Task: estimate the r²SCAN+U result for monoclinic yttrium nickel fluoride YNiF<sub>5</sub> [C2/c].
Answer: antiferromagnetic ordering temperature 4.5 K, mean-field critical temperature 31 K, Curie-Weiss temperature θ<sub>CW</sub> -33 K, total magnon bandwidth W<sub>mag</sub> 8.3 meV, spin-wave velocity v<sub>sw</sub> (maximum) 4.7 km/s and minimum spin-wave velocity 0.08 km/s

Task: estimate the r²SCAN+U result for rhombohedral FeSiP<sub>3</sub>O<sub>11</sub> [R-3c].
Answer: antiferromagnetic ordering temperature 4.3 K, mean-field critical temperature 6.1 K, Curie-Weiss temperature θ<sub>CW</sub> -6.4 K, total magnon bandwidth W<sub>mag</sub> 0.63 meV and spin-wave velocity v<sub>sw</sub> (maximum) 0.33 km/s

Q: What does r2SCAN give for monoclinic strontium cobalt iridium oxide Sr<sub>3</sub>Co<sub>2</sub>IrO<sub>9</sub> [C2]?
A: The antiferromagnetic ordering temperature is 304 K and the mean-field critical temperature is 617 K.

As measured, Cu2CdB2O6 (P21/c) has a Néel temperature of 9.8 K.
Task: estimate the r²SCAN+U result for monoclinic Cu<sub>2</sub>CdB<sub>2</sub>O<sub>6</sub> [P2<sub>1</sub>/c].
Answer: antiferromagnetic ordering temperature 12 K, mean-field critical temperature 53 K, Curie-Weiss temperature θ<sub>CW</sub> -12 K, total magnon bandwidth W<sub>mag</sub> 32 meV, spin-wave velocity v<sub>sw</sub> (maximum) 3.1 km/s and minimum spin-wave velocity 1.1 km/s